crystal & space group & system & method & remark & result & experimental value \\
\hline
triclinic Li4(PO4)F & P-1, no. 2 & - & DFT-r2SCAN & - & density 2.40 g/cc; decomposition energy (negative if stable) 9 meV atom⁻¹; cohesive energy (E_coh) 4.89 eV/atom & - \\
perovskite KZnF3 & Pm-3m & - & GW (G₀W₀@LDA) & - & computed energy gap 7.77 eV & - \\
tetragonal Nb2O5 & I4_1/amd, no. 141 & gap: G0W0, wavelength: 589, thickness: 500 & G₀W₀@r²SCAN & - & computed G0W0 band gap to which the spectrum is shifted 3.05 eV & Nb2O5 (phase not stated): band gap = 3.4 eV (n-type) \\
rock-salt NbC & Fm-3m & at 2.5 GPa & DFT-r2SCAN & - & average volume per atom 11.2 Å³ per atom & NbC (Fm-3m) at ambient pressure: volume = 11.16 Å³/atom (diffraction) \\
FeSeS & P2/m & 1 + 1 superlattice & PET-OMat-S (machine-learned potential) & - & B_0 126 GPa & - \\
orthorhombic LiCaSc2C4 & Immm, no. 71 & - & DFT-r2SCAN & - & frequency of the highest optical mode at q = 0 neglecting LO–TO splitting 1328 cm^-1; frequency of the lowest-lying optical mode 153 cm^-1; root-mean-square vibrational frequency 494 cm^-1 & - \\
trigonal BaCdS2 & P3_121, no. 152 & - & HSEsol & - & average volume per atom 30.0 Å³ per atom & BaCdS2 (Pnma): volume = 26.38 Å³/atom (diffraction) \\
Fe2PtPdNi4 & Pmmm & - & EAM (force field) & - & G_H 54.74 GPa; Hill-averaged Young's modulus 147.9 GPa; ν_VRH 0.351; longitudinal wave velocity of the polycrystalline aggregate 4.595 km s⁻¹; polycrystalline shear wave velocity 2.201 km s⁻¹; Debye temperature Θ_D from the average sound velocity 322.7 K & - \\
KFeCl4 & Pm & - & r²SCAN+U+rVV10 & - & largest site-resolved magnetic moment 3.89 μ_B; μ_0M_s 0.00 T; energy change from FM to the most stable non-FM ordering -4 meV per magnetic atom & - \\
NiSi2 on Si, type A, Cu first, doped to 3 × 10²⁰ cm⁻³ & - & - & DFT-PBEsol & - & work of separation W_sep 1.74 J m⁻² & - \\
tetragonal Ba3Lu2O5S & P4/mmm, no. 123 & - & DFT-r2SCAN & - & density 6.86 g/cc; decomposition energy (negative if stable) 19 meV atom⁻¹; cohesive energy (E_coh) 6.11 eV/atom & - \\
monoclinic CaLu2Po4 & P2/m, no. 10 & - & r²SCAN+rVV10 & - & formation energy from the elements -1.31 eV/atom & - \\
WNb3 & P4/mmm & - & PW91 & - & frequency of the lowest Γ-point optical mode (negative values denote imaginary frequencies) 105.6 cm^-1 & - \\
rhombohedral NaCd4As3 & R-3m, no. 166 & - & DFT-r2SCAN & - & average volume per atom 24.6 Å³ per atom & volume = 24.12 Å³/atom (200 K, diffraction) \\
trigonal KNaAl2B2O7 & P312, no. 149 & element: Na & a learned potential, harmonic, on a structure that the potential relaxed and DFT didn't & - & MLIP-predicted lowest ω_opt(Γ) (< 0 if imaginary) -82 cm^-1; highest Γ-point phonon frequency without LO-TO splitting (machine-learning potential) 1298 cm^-1; minimum phonon frequency over cell-doubling q-points with a machine-learned interatomic potential (negative values denote imaginary frequencies) -96 cm^-1; most negative phonon frequency (MLIP, 0 if no imaginary modes) -96 cm^-1; maximum phonon frequency (machine-learning potential) 1433 cm^-1 & - \\
HfZrN2Cl2 & - & V_Hf^{0} defect in a sheet, supercell of 24 atoms & DFT (LDA) & doubtful & valence band maximum below the vacuum level 6.77 eV & - \\